DFT results

[PBE] KCuS (Pnma): volume = 31.8 Å3/atom
[PBE] IrCu (P4/mmm): bulk modulus B_0 = 228 GPa
[r2SCAN] Nb2F9 (C2, No. 5): magnetic moment = 0.00 μ_B/atom
[LDA] YAlN2 (P3m1, No. 156): volume = 13.8 Å3/atom
[r2SCAN] Gd2Ag2Zn (P4/mbm): volume = 23.4 Å3/atom
[SevenNet-l3i5 (machine-learned potential)] Zr2TaC2N (P-3m1, No. 164): E_form = -1.14 eV atom⁻¹
[LDA] B19 TiPt: volume = 14.8 Å3/atom; vs expt.: TiPt (Pm-3m): volume 16.26 Å³/atom (diffraction)
[G0W0 with spin-orbit coupling] Ra2MoO5 (Pna21, No. 33): calculated electronic band gap = 4.64 eV
[r²SCAN0] alpha-rhombohedral elemental boron, -3% biaxial strain in the (0001) plane: calculated direct gap E_g,dir = 2.475 eV; vs expt.: B (amorphous): smallest direct gap 2.08 eV (298 K, onset of direct absorption, tentative assignment, 0.37 um film, optical absorption)
[r²SCAN+D4] ScTeI (Pmmn, No. 59) (remark: the crystal is unstable): iodine loss energy referenced to the elemental solid = 1.31 eV per I atom
[PBE] In4BP5 (Cm, No. 8), -2% biaxial strain in the (001) plane: direction-averaged hole mass m_h (harmonic mean) = 0.125 m0, strain energy = 7.058 meV per atom, mean in-plane normal stress in the tension-positive convention = -2.460 GPa
[r2SCAN] Mn2HgPo4 (Fd-3m, No. 227): density = 8.36 g/cm³, decomposition energy (negative if stable) = 24 meV per atom, E_coh = 2.41 eV atom⁻¹, Fermi-level density of states = 0.44 per eV per atom